First-principles data

Cd4CrPaO8 (R3m)
functional: r2SCAN+U
electron effective mass for density of states calculations: 0.43 m0
effective density of states at the conduction band edge at room temperature: 7e+18 per cm³
energy offset of the next same-spin conduction band: 0.48 eV
effective mass (holes): 17 m0
density-of-states mass m_d* for holes: 18 m0
effective density of states at the valence band edge at room temperature: 1.9e+21 per cm³

Pd3Zn (Pm-3m), ε_biax = -0.75% in the (001) plane
functional: r2SCAN+rVV10
density of electronic states g(E) within roughly 0.2 eV on either side of the Fermi level: 0.989 states/eV per atom
Fermi-surface average of v_F: 3.700 10⁵ m/s

Sr4Ti5Si4O22 (C2/m)
functional: r²SCAN
Sr root mean square displacement (1D RMSD) at 298 K: 0.085 angstrom
Ti root mean square displacement (1D RMSD) at 298 K: 0.070 angstrom
Si root mean square displacement (1D RMSD) at 298 K: 0.062 angstrom
O root mean square displacement (1D RMSD) at 298 K: 0.084 angstrom

Ca3Ga (P4/mmm)
functional: PET-OMat-S (machine-learned potential)
lowest zone-center optical phonon frequency (negative if imaginary): 81.25 cm⁻¹

TbMo2SbO9 (C2/c)
functional: r²SCAN
depth of the electron polaron state below the conduction band minimum: 1.76 eV
E_ST (electron): 0.72 eV

CaGeSiO5 (C2/c), F_{O} center, Wyckoff 4e, x = 0, y = 0.07, z = 0.25
functional: HSE06
E(-1/+1) - E_VBM: 4.70 eV
E_CBM - E(-1/+1): 1.03 eV

Sr6PtAs2N (P21/c)
functional: r2SCAN+rVV10 shifted to the HSE06 gap
refractive index at 589 nm nearly parallel to a*: 3.57
refractive index along the b axis at 589 nm: 3.75
principal refractive index at 589 nm (axis inclined 6° to c): 4.21

CoOsGe2 (P21)
functional: r²SCAN
calculated direct band gap: 0.48 eV

MgSc3Hf2N6 (C2/m)
functional: r²SCAN
shear modulus: 173 GPa
elastic modulus: 413 GPa
transverse contraction ratio: 0.19
theoretical density: 7.34 g cm⁻³
modulus of hydrostatic compression: 224 GPa
universal anisotropy: 0.01

Sb2Te3 (R-3c)
functional: PBEsol
cell volume per atom: 34.9 Å³ per atom
expt.: Sb2Te3 (R-3m): volume = 31.24 Å³/atom (diffraction)

amorphous Cu34Zr23Fe21P22 (at.%)
functional: r²SCAN
remark: a learned potential made the glass
density (d): 6.993 g cm⁻³
formation energy: -0.390 eV per atom

CaMg14FeO16 (Pmmm)
functional: r2SCAN+U
average partial charge on calcium by Bader partitioning: 1.48 e
average partial charge on magnesium by Bader partitioning: 1.74 e
average partial charge on iron by Bader partitioning: 1.39 e
average partial charge on oxygen by Bader partitioning: -1.71 e

SrCa3Hf4O12 (Pm), O vacancy, site 1b at 0.09 0.5 0.49, in the growth that favours it most
functional: r2SCAN with HSE06 band edges
remark: further charges may be stable
formation energy in the +2 charge state with the Fermi level at the valence band maximum: -6.95 eV
formation energy in the +1 charge state with the Fermi level at the valence band maximum: -3.30 eV
formation energy in the 0 charge state with the Fermi level at the valence band maximum: 1.24 eV

FeCoNiZn (F-43m)
functional: r²SCAN
Fe 3d orbital occupancy per atom: 6.7
occupied Fe 3d band centre relative to E_F: -3.35 eV
Co 3d orbital occupancy per atom: 7.9
occupied Co 3d band centre relative to E_F: -2.32 eV
Ni 3d orbital occupancy per atom: 8.9
occupied Ni 3d band centre relative to E_F: -2.36 eV

Sc6CoAs2 (P-62m)
functional: r²SCAN
resistivity–mean free path product along the worst axis: 57.6 ×10⁻¹⁶ Ω m²
degree of transport spin polarisation: 44 %

LaYZnAl (F-43m)
functional: r²SCAN
lattice parameter along the a axis: 7.399 angstrom

SrPt4Ga2Al (R-3m)
functional: r²SCAN
density of states at the Fermi energy including spin-orbit interaction: 0.43 per eV per atom

TaZn2Al (P4/mmm)
functional: LDA
calculated band gap: 0.00 eV

Pb4ZnS4Te (Imm2)
functional: PBEsol
cell volume per atom: 32.4 Å³ per atom

HgGa4As4Se (R3m), Se_{As} center, at (0, 0, 0.05), Wyckoff 3a
functional: r2SCAN+rVV10 with HSE06 band edges
E(0/+1) - E_VBM: 0.98 eV
E_CBM - E(0/+1): 0.00 eV

La6NbO12 (R-3)
functional: r²SCAN
plasma frequency: 0.68 eV
RMS Fermi velocity: 0.67 ×10⁵ m/s
ρ_0 × λ: 77.5 ×10⁻¹⁶ Ω m²
minimum plasma energy ħω_p: 0.40 eV
highest plasma frequency ω_p in any direction: 0.78 eV
figure of merit ρλ along the optimal transport axis: 60.0 ×10⁻¹⁶ Ω m²

Ag2Al2Te3Se (C2), conduction electrons
functional: HSE06 + spin-orbit coupling
thermoelectric power at 600 K and a carrier density of 1e+18 cm⁻³: -349 μV/K
thermoelectric power at 600 K and a carrier density of 1e+19 cm⁻³: -167 μV/K
thermoelectric power at 600 K and a carrier density of 1e+20 cm⁻³: -57 μV/K

half-Heusler MgNiBi (F-43m)
functional: r²SCAN
density of states at the Fermi level: 0.48 per eV per atom

KBaCuH4 (P21/m)
functional: r²SCAN
cell volume per atom: 18.4 Å³ per atom